hexagonal SrAg₅(0001)/TiSi₂(001) [Fddd], lattice match 2 by r²SCAN+rVV10 → work of separation 1.95 J/m², shortest distance across 2.66 Å, contact potential 0.643 eV
Hf1 Si4 Zr5(210) slab [P4/m] by r²SCAN → work function 3.75 eV
LaMgGa [P-62m], electrons by HSE06 + spin-orbit coupling → Seebeck coefficient at 600 K (doping 1e+18 per cm³) -9 μV/K, Seebeck coefficient at 600 K (doping 1e+19 per cm³) -10 μV/K, Seebeck coefficient at 600 K (doping 1e+20 per cm³) -25 μV/K, Seebeck coefficient at 600 K (doping 1e+21 per cm³) -60 μV/K
Ag6 Ca1 F8 [R3̄] by r²SCAN → electron density of states mass 0.54 m_e, effective density of conduction states at 300 K 9.9e+18 per cm³, distance to the next conduction band 3.80 eV, hole mass 19 m_e, hole density of states mass 31 m_e, effective density of valence states at 300 K 4.3e+21 per cm³
C₁₁H₁₄Cl₂O [P2₁] by r²SCAN+rVV10 → mean Bader charge (C) 0.09 e, mean Bader charge (H) 0.04 e, mean Bader charge (O) -1.20 e, mean Bader charge (Cl) -0.23 e
La1 N4 Nb1 Sr2 [Pmn2₁] by r²SCAN + spin-orbit coupling → valence spin splitting 14 meV, valence spin splitting coefficient α 0.20 eV Å, conduction spin splitting 0.00 meV
Al4 As6 B1 In1 [P3m1], substitutional Ge on the As site (GeAs) (site 4 of 6), 1 out of 24 by SOGGA (remark: doubtful: the moment doesn't fit the electron count, so bands are partly filled on this k-mesh) → calculated gap between filled and empty levels 0.000 eV
calcium magnesium orthosilicate olivine by SCAN → bulk modulus 112 GPa [measured: bulk modulus 113 GPa (monticellite, 300 K)]
NaCaVO4 [Cmcm] by r²SCAN → volume 13.8 Å³/atom [measured: volume 13.80 Å³/atom (diffraction)]
SrCuScTe3 [P21/m] by r²SCAN+rVV10 → electrons per atom (filled shells, Cu 3d) 9.8, band centre from the valence band top (filled shells, Cu 3d) -2.48 eV, electrons per atom (filled shells, Sc 3d) 1.7, band centre from the valence band top (filled shells, Sc 3d) -2.76 eV, electrons per atom (filled shells, Te 5s) 1.8, band centre from the valence band top (filled shells, Te 5s) -11.33 eV
C10H12N2 [P21/c] by r²SCAN+rVV10 → mean Bader charge (C) 0.13 e, mean Bader charge (H) 0.12 e, mean Bader charge (N) -1.34 e
Ca3 In4 La1 [P4/mmm] by r²SCAN → nearest neighbours (Ca–In) 3.31 Å, nearest neighbours (La–In) 3.44 Å
C13H10N4O5 [C2], -3% biaxial strain in the (010) plane by r²SCAN+D3(BJ)-ATM → calculated band gap 1.99 eV
Ag2 S2 Sn1 Te1 [Imm2], substitutional Sb on the Sn site (SbSn) by r²SCAN+rVV10 with HSE06 band edges → unpaired electrons (charge +1) 0.00, unpaired electrons (charge 0) 1, unpaired electrons (charge -1) 0.00
KAgN2S6 [R3m] by PBEsol → formation energy 0.30 eV/atom
Mo1 Nb2 Se8 W1 [Pmm2] by HSE06+D3(BJ) → calculated band gap 0.00 eV
Gd1 Mn12 [Imm2] by r²SCAN → permittivity at 633 nm (ε1) 2.2, permittivity at 633 nm (ε2) 17
S3 Se1 W2 [P6̄m2], temp. 600 K by r²SCAN+rVV10 → median free path (heat carriers) 150 nm, median speed (heat carriers) 2.8 km/s, median lifetime (heat carriers) 33 ps
dicalcium nitride hydride [Fd3̄m] by r²SCAN → density 2.48 g/cm³, energy above competing phases -44 meV/atom, cohesive energy 3.77 eV/atom
Al1 Ba2 Ge4 Mg3 [P4̄m2] by r²SCAN → colour CIELAB (L*) 73, colour CIELAB (a*) 2, colour CIELAB (b*) -9, colour CIELAB (C*) 9
F7 Rb2 W1 [C2/c] by r²SCAN+U → site moments (W) 0.47 μB
B2 ZrOs by r²SCAN → bulk modulus 219 GPa
OF2 [Aea2] by r²SCANh → calculated least direct gap 5.19 eV, density 1.93 g/cm³, energy above competing phases 82 meV/atom
Mg2 N1 S5 Zn4 [Pc], two widely spaced dopants by HSE06 → calculated widest gap near the Fermi level 3.227 eV, calculated gap between filled and empty levels 0.000 eV